compound	symmetry	case	experiment	functional	remark	result
BaZn(SeO4)2	R-3	-	-	r2SCAN shifted to the HSE06 gap	-	static refractive index n(0) 1.79; electronic dielectric constant 3.19; n at 589 nm 1.81; zero-frequency electronic birefringence Δn(0) 0.050; 589 nm birefringence 0.053; reciprocal dispersive power 51
VBiSr2O6	Cmc2_1, no. 36	-	-	r2SCAN meta-GGA	-	shear elastic modulus 25.9 GPa; Young's modulus of elasticity 67.8 GPa; Poisson coefficient 0.31; calculated density 5.33 g/cm^3; bulk modulus 53.5 GPa; universal elastic anisotropy (AU) 1.3
V2CrRh9	P4/mmm	-	-	r2SCAN meta-GGA	-	log-log slope of magnetic moment versus volume 2.75; bulk modulus 259 GPa
largely disordered Ni3Hf/amorphous ZrO2 interface, with 7 O/nm² at the interface	-	-	-	r2SCAN meta-GGA	a learned potential made the glass; this method failed its lab check	effective work function 4.061 eV
C12H8AgF6N6P	P-1, no. 2	-	-	HSE06 hybrid DFT	-	theoretical energy gap 1.60 eV
LaRh2Bi	Pnma	-	-	r2SCAN meta-GGA	-	intensity reflection coefficient at 450 nm 43 %; intensity reflection coefficient at 550 nm 47 %; intensity reflection coefficient at 633 nm 55 %; intensity reflection coefficient at 650 nm 56 %
MgPtAg	C2/m	-	-	r2SCAN meta-GGA	-	V/N 16.3 Å³/atom
LiNa2F3	Immm, no. 71	-	-	r2SCAN meta-GGA	-	E_hull 44 meV per atom; cohesive energy (E_coh) 4.04 eV atom⁻¹; calculated density 2.81 g/cm^3
Ga3Mn3V2	Immm, no. 71	-	-	r2SCAN meta-GGA	-	ρλ along the worst axis 160 ×10⁻¹⁶ Ω m²; spin polarization P of the electric current 25 %
RbNiAsF6	P3	on the lattice of RbNiSbF6	-	optPBE-vdW	-	magnetic moment 0.22 μB per atom
NbTi2C	C2/m, no. 12	-	-	r2SCAN meta-GGA	-	g(EF) 0.82 per eV per atom
BiO2	C2/c	(110) surface	-	r2SCAN+rVV10	may be polar	surface energy 1.28 J m⁻²
Pb4CdSe5	R-3m	-	-	r2SCAN meta-GGA	-	E_form -0.67 eV atom⁻¹
Ga2Ni4La3 (1 0 0)	C2/m, no. 12	terminated by a half layer of La over Ni	-	r2SCAN meta-GGA	-	tensile surface stress τ averaged over in-plane directions 0.7 N/m
Ni2BiYO6	R3, no. 146	-	-	r2SCAN+U	-	Y root mean square displacement (1D RMSD) at 0 K 0.036 angstrom; Bi root mean square displacement (1D RMSD) at 0 K 0.026 angstrom; Ni root mean square displacement (1D RMSD) at 0 K 0.039 angstrom; O root mean square displacement (1D RMSD) at 0 K 0.055 angstrom
SrB2PtO6	R-3, no. 148	-	-	SevenNet-0 (machine-learned potential)	-	E_form -2.06 eV atom⁻¹
Co4ZnMgS8	F-43m, no. 216	-	-	r2SCAN meta-GGA	-	electron Fröhlich coupling constant 0.145; electron polaron binding energy Ep 4.7 meV; m*_pol (electron) 0.82 m_0; dimensionless Fröhlich hole–phonon coupling constant 0.257; E_bind of the hole polaron 8.3 meV; hole-polaron mass m_pol 2.4 m_0
CdCa2NSb	P4/mmm, no. 123	-	-	WC	-	density of states within about 0.2 eV of the Fermi energy 0.105 states/eV per atom
K3BN2	R-3c	-	-	r2SCAN meta-GGA	-	electron band mass 0.48 m_0
orthorhombic calcium hafnate	Pnma, no. 62	carriers: holes	-	HSE06 with spin-orbit coupling where it matters, at 300 K	-	density of states effective mass of holes calculated with the HSE06 hybrid functional 1.74 m_0
LaHg2	P6/mmm	-	-	r2SCAN meta-GGA	-	mean atoms-in-molecules (AIM) charge on La 1.46 e; mean atoms-in-molecules (AIM) charge on Hg -0.73 e
BiCuZrS4	Imma	electrons	-	r2SCAN + spin-orbit coupling	The undoped crystal's own electrons and holes change the coefficient by 10 μV/K or more up to 10¹⁸ per cm³ at 600 K and up to 10¹⁹ at 900 K, and the second set's often at heavier doping and lower temperature too. Those values hang on the gap, and on giving electrons and holes the same relaxation time. r2SCAN usually makes a gap too narrow. HSE06 gives these bands a gap of 0.87 eV	Seebeck coefficient α for a doping density of 1e+18/cm³ at room temperature -376 μV/K; Seebeck coefficient α for a doping density of 1e+19/cm³ at room temperature -191 μV/K; Seebeck coefficient α for a doping density of 1e+20/cm³ at room temperature -81 μV/K; Seebeck coefficient α for a doping density of 1e+21/cm³ at room temperature -22 μV/K
CsBa2Nb3O10	P4/mmm	-	optical gap 3.25 eV (with about 10% of Ba₃Nb₅O₁₅ in the sample, at an unstated temperature, by diffuse reflectance, on a powder)	HSE06 hybrid DFT	-	theoretical direct band gap 3.20 eV; theoretical E_gap with SO coupling 2.77 eV
Zn2HgMgSe4	I-42m, no. 121	conduction electrons	-	r2SCAN + spin-orbit coupling	-	Seebeck coefficient α for a doping density of 1e+18/cm³ at 600 K -332 μV/K; Seebeck coefficient α for a doping density of 1e+19/cm³ at 600 K -153 μV/K; Seebeck coefficient α for a doping density of 1e+20/cm³ at 600 K -48 μV/K